Compound & Symmetry & Method & Remark & Result & observed \\
\hline
AgAlS2 & P3m1 & PBEsol+D3(BJ) & - & cell volume per atom 17.5 Å3/atom & volume = 18.14 Å³/atom (diffraction) \\
crystalline Nb3Mo on amorphous HfO2 with 4.5 O/nm² between them & - & r2SCAN meta-GGA & a learned potential made the glass; this method failed its lab check & effective gate work function φ_m,eff 4.048 eV & - \\
Cr2S3 & P21/m & r2SCAN meta-GGA & - & MFA critical temperature T_c 322 K; magnon band width 84 meV & - \\
CoAg4Sn & C2/m & r2SCAN meta-GGA & - & heat of formation 0.18 eV/atom & - \\